DFT (r2SCAN) run on W3Be4B4 (I4/mmm) finished: shear modulus = 186 GPa, E-modulus = 450 GPa
DFT (r2SCAN) run on rhombohedral KH3Cl4 (R-3c) finished: shear modulus = 5.8 GPa, E-modulus = 15.1 GPa, lateral contraction ratio ν = 0.29, calculated density = 1.79 g cm⁻³, inverse volume compressibility = 12.0 GPa, A^U = 0.20
DFT (r2SCAN) run on orthorhombic TiTa4W3 (Pmmm) finished: shear modulus = 82 GPa, E-modulus = 218 GPa
r2SCAN+rVV10 run on triclinic C8H5Mn2NO8 (P-1) finished: shear modulus = 14.4 GPa, E-modulus = 38.0 GPa, lateral contraction ratio ν = 0.32, calculated density = 2.44 g cm⁻³, inverse volume compressibility = 31.3 GPa, A^U = 3.0
DFT (r2SCAN) run on orthorhombic Nb2O5 (P2_12_12_1) finished: shear modulus = 40.5 GPa, E-modulus = 97.9 GPa, lateral contraction ratio ν = 0.21, calculated density = 4.31 g cm⁻³, inverse volume compressibility = 54.4 GPa, A^U = 0.53; vs measured: Nb2O5 (P2/m): shear modulus 58.5 GPa (polycrystal, 295 K, sonic resonance), Poisson's ratio 0.32 (polycrystal, 295 K, sonic resonance); Nb2O5 (phase not stated): Young's modulus 150 GPa (ceramic, 293 K, hot pressed, approximate), density 4.47 g/cm³
DFT (r2SCAN) run on tetragonal RhNbO4 (I4_1md) finished: shear modulus = 89 GPa, E-modulus = 238 GPa
r2SCAN+rVV10 run on monoclinic In2GeI8 (C2/m) finished: shear modulus = 6 GPa, E-modulus = 15 GPa
DFT (r2SCAN) run on orthorhombic OsTe2 (Pnnm) finished: shear modulus = 85 GPa, E-modulus = 210 GPa
DFT (r2SCAN) run on CaHf5O11 (Cmcm) finished: shear modulus = 65 GPa, E-modulus = 172 GPa
DFT (r2SCAN) run on tetragonal inverse Heusler Mn2RhSn finished: shear modulus = 57 GPa, E-modulus = 148 GPa
DFT (r2SCAN) run on monoclinic V5Te4 (C2/m) finished: shear modulus = 37.4 GPa, E-modulus = 90.5 GPa, lateral contraction ratio ν = 0.21, calculated density = 6.42 g cm⁻³, inverse volume compressibility = 50.5 GPa, A^U = 0.60
DFT (r2SCAN) run on Zr4BS3 (Cmmm) finished: shear modulus = 70.7 GPa, E-modulus = 180 GPa, lateral contraction ratio ν = 0.27, calculated density = 5.61 g cm⁻³, inverse volume compressibility = 130 GPa, A^U = 1.1
r2SCAN+rVV10 run on AuBi2 (Fm-3m) finished: shear modulus = 5.8 GPa, E-modulus = 16.9 GPa, lateral contraction ratio ν = 0.46, calculated density = 12 g cm⁻³, inverse volume compressibility = 75.9 GPa, A^U = 12
DFT (r2SCAN) run on orthorhombic ZrTa2C2 (Immm) finished: shear modulus = 143 GPa, E-modulus = 352 GPa, lateral contraction ratio ν = 0.23, calculated density = 11.4 g cm⁻³, inverse volume compressibility = 214 GPa, A^U = 0.59
DFT (r2SCAN) run on Sc3Co2Pd (P4/mmm) finished: shear modulus = 59.9 GPa, E-modulus = 152 GPa, lateral contraction ratio ν = 0.27, calculated density = 6.09 g cm⁻³, inverse volume compressibility = 108 GPa, A^U = 0.02
DFT (r2SCAN) run on Ba(ClO4)2 (Fddd) finished: shear modulus = 15.6 GPa, E-modulus = 41.5 GPa, lateral contraction ratio ν = 0.33, calculated density = 3.64 g cm⁻³, inverse volume compressibility = 40.1 GPa, A^U = 0.58; vs measured: Ba(ClO4)2 (hexagonal): density 3.681 g/cm³ (298 K)